| crystal | symmetry | system | functional | remark | result | expt. |
|---|---|---|---|---|---|---|
| C9H7AgBF4N7 | P21/m | - | r2SCAN+rVV10 | - | hole mass (along b) 1.5 m_e | - |
| NiAs-type rhodium monotelluride | - | - | r2SCAN | - | width of the hyperbolic range of photon energy 0.00 eV; chroma C* 13; lightness L* 82; redness a* -3; yellowness b* 13; least plasma energy over polarisations 5.36 eV | - |
| La6IrSe3S2 | C2/m, No. 12 | - | r2SCAN+rVV10 | - | wavelength (dip in reflectance) 580 nm; reflectance (dip in reflectance) 13 % | - |
| C15 ZrCo2 | - | - | r2SCAN | without LO-TO splitting | highest zone-center phonon frequency 322 cm⁻¹ | - |
| Ca2V(HPO4)2(PO4)·H2O | C2/c, No. 15 | - | r2SCAN+U | - | electrons per atom (filled shells, V 3d) 3.1; band centre from the valence band top (filled shells, V 3d) -2.14 eV; electrons per atom (filled shells, H 1s) 0.4; band centre from the valence band top (filled shells, H 1s) -9.19 eV; electrons per atom (filled shells, P 3p) 1.1; band centre from the valence band top (filled shells, P 3p) -6.55 eV | - |
| 2H-cuprous chromite | - | (0001)-plane biaxial strain: -0.75% | TM | - | largest spin moment on one atom 2.809 μB | unstrained CuCrO2 (R-3m): ordered moment 2.8 μB (single crystal, for Cr, 5 K, neutron diffraction) |
| Ti3PdC | C2/m, No. 12 | - | r2SCAN | - | nearest neighbours (Ti–C) 2.06 Å; nearest neighbours (Ti–Pd) 2.62 Å | - |
| CsRbNpS3 | C2/c, No. 15 | - | r2SCAN+rVV10 | - | effective density of valence states at 300 K 3.1e+20 per cm³; distance to the next valence band of its spin 0.00 eV; distance to the valence top of the other spin 0.72 eV | - |